Selenium's ionization potential is 9.75 eV.

The ionization potential of sulfur is 10.36 eV.

For samarium, the ionization potential is 5.64 eV.

The ionization potential of the zinc atom is 9.39 eV.